Simulation summary

| crystal | symmetry | system | theory | remark | result | expt. |
|---|---|---|---|---|---|---|
| InCoRbF6 | C2/c | - | r²SCAN+U | - | closest Co–F contact distance 1.96 Å; closest In–F contact distance 2.06 Å; closest Rb–F contact distance 2.80 Å | - |
| In4Au2Y3 | C2/m | - | r²SCAN | - | bulk modulus B0 75 GPa | - |
| Sn3Hf12AuO32 | P1 | - | r²SCAN | - | G-modulus 79 GPa; elastic modulus (E) 207 GPa | - |
| SrGe | Cmcm | - | r²SCAN | - | ratio of absorption cross-section to particle volume for a small sphere suspended in water at wavelengths of 400 to 700 nm 10 μm²/μm³; ratio of absorption cross-section to particle volume for a small sphere suspended in water at wavelengths of 700 to 1350 nm 5.8 μm²/μm³ | - |
| Al3RuNi | Cmmm | 1 + 1 superlattice | BEEF-vdW | - | calculated band gap Eg 0.00 eV | - |
| AuAgF2 | R-3m | - | r²SCAN | - | total DOS at the Fermi energy calculated with SOC 0.17 per eV per atom | - |
| BiAuS2 | R-3m | +0.75% biaxial strain in the (0001) plane | r²SCAN | without LO-TO splitting | highest optical phonon frequency at Γ 390 cm^-1 | - |
| PbGe3Sn8S8Te2Se2 | Cm | - | PET-MAD-S 1.6 (machine-learned potential) | - | frequency of the highest optical mode at Γ in the computed cell 242.3 cm^-1 | - |
| Rb5SbS4Br2 | Amm2 | - | r²SCAN+rVV10 shifted to the HSE06 gap | - | RI at 589 nm (along a) 1.84; refractive index nb at 589 nm 1.82; refractive index at 589 nm for light polarized along c 1.83 | - |
| AlCs2Cl5 | I4mm | - | HSE06 | - | calculated band gap Eg 5.64 eV | - |
| TeAsBr | P3m1 | - | RPA@r²SCAN | - | ΔEf -0.28 eV/atom | - |
| Hg2Sr3P4 | C2/m | - | vdW-DF3-opt2 | - | ΔEf -0.76 eV/atom | - |
| amorphous Sb59Te41 | - | - | r²SCAN+rVV10 | a learned potential made the glass | mass density ρm 5.991 g cm⁻³; elastic modulus (E) 23.802 GPa; mean number of nearest neighbours 2.767; mean bond distance 2.898 Å; formation energy E_f 0.047 eV/atom | - |
| CrRbP2Se7 | C2 | - | r²SCAN+rVV10 | - | calculated band gap Eg 1.69 eV | - |
| C14H10O8 | C2/c | - | r²SCAN+rVV10 | - | calculated smallest direct band-gap energy Eg,dir 1.26 eV | - |
| GaCu2Mg3Ca2 | Cm | - | r²SCAN | - | ε′(633 nm) -14; Im(ε) at 633 nm 15 | - |
| BaMg5Pt2 | Immm | (010) surface, 12.2 Å film | PBEsol | - | DOS within ~0.2 eV of EF 0.555 states/eV per atom | - |
| Bi2ErO4Br | P4/mmm | - | r²SCAN | - | E(VB) − E(VB−1) 0.72 eV | - |
| Sn4AuK3 | Pmmn | (110) face, half a plane of K termination above K and Sn, from the bulk band edges | r²SCAN | - | surface electron affinity χ 2.15 eV | - |
| ZnMnCr4Se8 | F-43m | - | r²SCAN | - | zz component of the Zn electric-field-gradient tensor in its principal axis system 0.00 ×10²¹ V/m²; zz component of the Mn electric-field-gradient tensor in its principal axis system 0.00 ×10²¹ V/m²; zz component of the Cr electric-field-gradient tensor in its principal axis system -0.91 ×10²¹ V/m²; Cr quadrupolar asymmetry parameter ηQ 0.00; Cr NQCC (absolute value) 3.28 MHz; Cr NQR frequency ν_NQR (highest line) 1.64 MHz | - |
| TlKRb2I4 | P2/m | - | r²SCAN+rVV10 shifted to the HSE06 gap | - | refractive index extrapolated to infinite wavelength 1.86; electronic dielectric constant 3.44; 589 nm refractive index 1.92; long-wavelength Δn 0.008; Δn at 589 nm 0.011; Abbe number (νd) 19 | - |
| AuY6Se2S3 | C2/m | - | r²SCAN | - | closest Y–S contact distance 2.79 Å; closest Y–Au contact distance 2.85 Å; closest Y–Se contact distance 2.88 Å | - |
| TaPa2LiO8 | Cmmm | - | r²SCAN with spin–orbit coupling | - | spin splitting ΔEVB 0.00 meV; coefficient α of the SOC-induced valence-band spin splitting 0.00 eV Å; energy separation of the spin-split conduction bands 0.00 meV; coefficient α of the linear-in-k spin splitting in the conduction band 0.00 eV Å | - |
| KNa2O2H | I4mm | vacancy on the O sublattice (V_O), site 2a at 0 0 0.36, in the growth that favours it most | r²SCAN with HSE06 band edges | further charges may be stable | defect formation energy at the valence band maximum (q = +2) -2.92 eV; defect formation energy at the valence band maximum (q = +1) -1.27 eV; defect formation energy at the valence band maximum (q = 0) 0.84 eV | - |
| InBa2O3Cl | P4/nmm | mobile holes (h⁺) | r²SCAN with spin–orbit coupling | - | peak relaxation-time-normalized power factor at 300 K 7.4 ×10¹⁰ W/(m K² s); peak relaxation-time-normalized power factor at 600 K 13 ×10¹⁰ W/(m K² s); peak relaxation-time-normalized power factor at 900 K 22 ×10¹⁰ W/(m K² s) | - |
| orthorhombic SnS | Pnma | -2% biaxial strain in the (100) plane | AM05 | - | calculated min. direct gap 1.038 eV | unstrained SnS (Pnma): smallest direct gap = 1.23 eV (20 K, photoreflectance) |
| Pu2BaK3O9 | Cm | - | r²SCAN | - | electron effective mass mn* (density of states) 4.7 m0; effective density of states at the conduction band edge at 300 K 2.5e+20 cm^-3; energy separation to the next conduction band of the same spin 0.15 eV; separation between Ec↑ and Ec↓ 0.16 eV; hole effective mass mp* 10 m0; mh* (DOS) 5.0 m0 | - |
| CoHPO3·H2O | Pca21 | - | r²SCAN+U+rVV10 | - | electron effective mass along a 6.2 m0 | - |
| Sn2Ru2LaSr | P4mm | - | MACE-MPA-0 (machine-learned potential) | - | lowest optical-branch frequency at the BZ center (negative for an imaginary mode) 69.20 cm^-1 | - |
| Ni2PtAg3Bi6 | R-3 | -0.5% biaxial strain in the (0001) plane | PBEsol | - | lowest optical-branch frequency at the BZ center (negative for an imaginary mode) 54.39 cm^-1 | - |
| hexagonal CrSi2 | - | (10-11) face, half a plane of Si termination above Si | r²SCAN | - | Si surface-atom displacement along the outward normal, referenced to the slab center -0.06 Å | - |
| MoFr2OI5 | I4mm | -4.5% uniaxial strain along [110], other dimensions held | PBEsol+U | not the ground state | highest spin magnetic moment among all atomic sites 1.045 μ_B | - |